formula & symmetry & system & method & remark & result & observed \\
\hline
diamond-cubic Ge & Fd-3m & Ga on Ge's site & HSE06 & - & transition level above valence band (0/-1) 0.01 eV; transition level below conduction band (0/-1) 0.75 eV & Ge (Fd-3m): defect level above the valence band = 0.011 eV (for Ga, shallow acceptor); Ge (diamond, Fd-3m): defect level above the valence band = 0.0108 eV (for Ga, acceptor) \\
ZnSbAsO6 & P-31c & - & r2SCAN shifted to the HSE06 gap & - & refractive index at 589 nm (across c) 1.99; refractive index at 589 nm (along c) 1.91 & - \\
olivine manganese(III) orthophosphate & - & - & r2SCAN+U & - & energy above hull 16 meV/atom; density 3.60 g/cm³ & density = 3.4 g/cm³ (purpurite) \\
EuIr2P2 & P3221 & - & r2SCAN & - & bulk over shear modulus 2.74; longitudinal sound speed 4.52 km/s; transverse sound speed 2.24 km/s; mean sound speed 2.51 km/s; Debye temperature 284 K; minimum lattice thermal conductivity 0.72 W/(m K) & - \\
C10H14N2O6 & C2 & - & r2SCAN with spin–orbit coupling & - & valence spin splitting 0.00 meV; conduction spin splitting 0.00 meV & - \\
cesium closo-dodecaborate (Cs2B12H12) & Fm-3 & mobile electrons & HSE06 with spin–orbit coupling & - & highest power factor over relaxation time (300 K) 3.1 ×10¹⁰ W/(m K² s); highest power factor over relaxation time (600 K) 8.4 ×10¹⁰ W/(m K² s); highest power factor over relaxation time (900 K) 14 ×10¹⁰ W/(m K² s) & - \\
Ti4AsSe5 & C2/m & - & r2SCAN & - & states at the Fermi level per eV per atom of its element (Ti 3d) 1.17; states at the Fermi level per eV per atom of its element (As 4s) 0.005; states at the Fermi level per eV per atom of its element (As 4p) 0.055; states at the Fermi level per eV per atom of its element (Se 4p) 0.14 & - \\
Pd8Sn & I4/mmm & - & r2SCAN & - & nearest neighbours (Pd–Pd) 2.77 Å; nearest neighbours (Pd–Sn) 2.79 Å & - \\
HoTl3 & Pm-3m & (110) surface plane, top layer HoTl, then 2 Tl and, on the other side, top layer 2 Tl, then HoTl & r2SCAN & - & mean surface energy 0.68 J/m²; mean tensile surface stress averaged over directions 1.3 N/m & - \\
TlMnAlF6 & Imma & - & r2SCAN+U shifted to the HSE06 gap & - & onset of direct absorption at 1 per μm 4.80 eV; computed onset above band gap 0.13 eV; onset of direct absorption at 10 per μm 7.31 eV; direct absorption at 589 nm 0.00 per μm; efficiency of an ideal solar cell 0.5 μm thick by direct absorption 0.0 % & - \\
MgZr3 & Pmmn & - & r2SCAN & - & states at the Fermi level per eV per atom of its element (Zr 4d) 0.91 & - \\
P-3m1 La2O3(0001) with a P-3m1 Ta2C(0001) overlayer & - & - & r2SCAN+rVV10 with HSE06 band edges & this method failed a lab check: a barrier's change between two metals on one substrate & electron barrier 0.73 eV; hole barrier 4.54 eV & - \\
La2NiSnO6 & P21/c & - & r2SCAN+U & - & elastic constant (C46) 3.6 GPa & - \\
CaPt2Ga2 & I4/mmm & - & PBEsol & - & elastic constant C33 169.8 GPa; elastic constant C44 28.86 GPa; Poisson's ratio (Hill average) 0.411; longitudinal speed of sound in a polycrystal 3.690 km/s; transverse speed of sound in a polycrystal 1.435 km/s; elastic Debye temperature 182.5 K & - \\
cobalt distannide (CoSn2) & I4/mcm & Ta_Sn, substituted fraction x = 1/16 & PBEsol+DMFT & - & largest lasting moment of a d shell in the paramagnet 0.169 μB; largest instantaneous moment of a d shell 1.390 μB & - \\
CaCuAl & Pbcm & - & r2SCAN & - & quadrupole coupling size (Cu) 13.1 MHz; highest NQR line (Cu) 7.24 MHz; field gradient Vzz (Al) -1.27 ×10²¹ V/m²; field gradient's asymmetry (Al) 0.80; quadrupole coupling size (Al) 4.51 MHz; highest NQR line (Al) 1.23 MHz & - \\
ZnTiO3 & P-1 & - & r2SCAN+D3(BJ) & without LO-TO splitting & highest zone-center phonon 848 cm⁻¹ & - \\
Pbam Ca2SnO4(101) grown on P212121 Ag2GeO3(001) & - & - & r2SCAN+rVV10 with HSE06 band edges & - & valence offset (film less substrate) -0.988 eV; conduction offset (film less substrate) 2.25 eV & - \\
hexagonal barium aluminum oxide & P63 & H_i, in the growth regime where the defect forms most readily & r2SCAN with HSE06 band edges & - & formation energy with Fermi level at valence band top (charge +1) -1.77 eV; formation energy with Fermi level at valence band top (charge 0) 2.88 eV; formation energy with Fermi level at valence band top (charge -1) 5.69 eV & - \\
Y2InB2 & Cmmm & - & r2SCAN & - & bulk modulus 81 GPa & - \\
NbRu2Zn & P4/mmm & - & r2SCAN & - & nearest neighbours (Ru–Zn) 2.64 Å; nearest neighbours (Nb–Ru) 2.69 Å & - \\
CsHfCl14 & P1 & - & r2SCAN+rVV10 & - & other spins edge below the valence band top 0.01 eV; other spins edge above the conduction band bottom 2.29 eV & - \\
C14H6AgN7O3 & Cm & - & r2SCAN with spin–orbit coupling & - & undoped Seebeck coefficient (best conducting, 900 K) 420 μV/K; undoped Seebeck coefficient (second, 900 K) -908 μV/K; undoped Seebeck coefficient (third, 900 K) -970 μV/K & - \\
CsVOF3 & Pbam & - & r2SCAN+U & - & volume 17.2 Å³ per atom & volume = 17.16 Å³/atom (150 K, diffraction) \\